compound; symmetry; case; method; remark; result; lab value
Cu3Ge2Nb2O12; C2/m; (010) surface; r2SCAN+U; may be polar; surface energy 1.3 J/m2; -
BaCa2F6; C2/m; -; DFT-r2SCAN; without LO-TO splitting; highest zone-center phonon frequency 406 cm-1; -
HfNiIrPt; Pmmm; -; DFT-r2SCAN; metallic, and in good metals electrons carry most of the heat; "bulk over shear modulus 1.92; longitudinal sound speed 4.86 km/s; transverse sound speed 2.69 km/s; mean sound speed 3.00 km/s; Debye temperature 364 K; minimum lattice thermal conductivity 0.95 W/(m K)"; -
tetragonal ZnInAlTe₄; I4̄, tetragonal; -; r2SCAN+rVV10 and r2SCAN; -; "largest longitudinal e 0.15 C/m²; largest longitudinal d 3.0 pC/N; largest shear d 7.3 pC/N; size of hydrostatic d 0.0 pC/N; largest longitudinal g 31.1 mV m/N; largest thickness coupling k2 0.3 %"; -
monoclinic ReO₃F; P2/c, monoclinic; -; r2SCAN+rVV10; -; elastic constant (C46) 8.9 GPa; -
NaSi2N3; Cmc21; -; DFT-r2SCAN; -; "vibrational free energy (50 K) 100 meV/atom; vibrational free energy (100 K) 99 meV/atom; vibrational free energy (200 K) 95 meV/atom; vibrational free energy (298 K) 86 meV/atom; vibrational free energy (600 K) 27 meV/atom; vibrational free energy (1000 K) -101 meV/atom"; -
hexagonal Cu₆InGe; P6̄m2, hexagonal; -; DFT-r2SCAN; -; "electrons per atom (filled shells, Cu 3d) 9.8; band centre from the Fermi level (filled shells, Cu 3d) -3.28 eV; electrons per atom (filled shells, In 5s) 1.3; band centre from the Fermi level (filled shells, In 5s) -6.62 eV; electrons per atom (filled shells, In 5p) 2.8; band centre from the Fermi level (filled shells, In 5p) -3.78 eV"; -
La3Co3Sb; P63/m; Bi substituting for Sb, 1 in 4; PET-OMat-S (machine-learned potential); -; substitution energy 0.4 eV; -
monoclinic C₆H₁₄N₄; C2/c, monoclinic; -; r2SCAN+rVV10; -; volume 8 Å³/atom; volume = 8.75 Å³/atom (120 K, diffraction)
monoclinic BaTiGe₂O₇; C2, monoclinic; -; DFT-r2SCAN; -; mean electron effective mass 8.30 m_e; -
CdCl2-type NiI₂; -; -; HSEsol; -; formation energy -0.6 eV/atom; formation enthalpy = -22.4 kcal/mol, or -0.324 eV/atom (298 K)
orthorhombic In₅Ga₂Bi₂; Cmce, orthorhombic; -; r2SCAN+rVV10; -; states at Fermi level with spin-orbit coupling 0.46 per eV per atom; -